Calculated properties

Calculations on NbW$_2$Se$_4$S$_2$ [R3m, No. 160] with r2SCAN+rVV10 yield a band centre from the Fermi level (filled shells, S 3p) of -3.20 eV.

With HSE06, we obtain for Cd$_3$SbBr$_3$ [Pm, No. 6] (on the lattice of Cd3SbI3) a calculated smallest direct gap of 1.114 eV.

Calculations on HgIn2S4 [Fd-3m] with r2SCAN + SOC (remark: The undoped crystal's own electrons and holes change the coefficient by 10 μV/K or more up to 10¹⁹ per cm³ at 900 K, and the second set's often at heavier doping and lower temperature too. Those values hang on the gap, and on giving electrons and holes the same relaxation time. r2SCAN usually makes a gap too narrow. HSE06 gives these bands a gap of 1.42 eV) yield a undoped conductivity over relaxation time (600 K) of 0.0018 ×10¹⁸ per Ω m s and a undoped conductivity over relaxation time (900 K) of 0.060 ×10¹⁸ per Ω m s.

Calculations on the (100) surface of Sc6RuCo [I4/mmm] (6.7 Å film) with HSE06 yield a net magnetic moment of 0.23 μB/atom.

With r2SCAN, we obtain for a neutral Sc vacancy in Ba2Sc2(B2O5)(BO3)2 [C2/c] (site 4a at 0 0 0, Sc-rich) a unrelaxed formation energy of 14.91 eV and a change of net moment of 1 μB.

With HSE06, we obtain for BiMnSe$_2$I [C2/m, No. 12] a calculated least direct gap of 2.18 eV and a calculated band gap with spin-orbit coupling of 1.58 eV.

Calculations on AgSbHF$_5$ [I4mm, No. 107] with WC (remark: doubtful: it includes the strain energy of another functional's geometry) yield an energy of mixing from AgSbF6 and AgSbH6 in the Fm-3m structure of -52.67 meV/atom.

With r2SCAN+rVV10 shifted to the HSE06 gap, we obtain for C$_{15}$H$_{17}$O$_4$P [P2$_1$, No. 4] a refractive index at long wavelengths of 1.72, an electronic permittivity of 2.97, a refractive index at 589 nm of 1.77, a birefringence at long wavelengths of 0.148, a birefringence at 589 nm of 0.174 and a Abbe number of 19.

Calculations on P-6m2 WC(11-20) on R-3c Al2O3(01-12) with r2SCAN+rVV10 yield a shortest distance across of 2.10 Å and an interface dipole of 0.68 eV.

With r2SCAN, we obtain for Hf$_3$TiO$_8$(-112) surface [P-1, No. 2] (top layer 2 O, then 3 O) an outer atoms move out from slab middle (O) of 0.08 Å.

Calculations on NaTiS$_2$ [P-3m1, No. 164] (at 5 GPa) with PET-MAD-S 1.6 (machine-learned potential) yield a volume of 16.8 Å³/atom. Measurements on NaTiS2 (R-3m) at ambient pressure find a volume of 17.87 Å³/atom (diffraction).

With r2SCAN, we obtain for Sc$_3$O$_2$F$_5$ [Pnma, No. 62] a nearest neighbours (Sc–F) of 2.05 Å and a nearest neighbours (Sc–O) of 2.05 Å.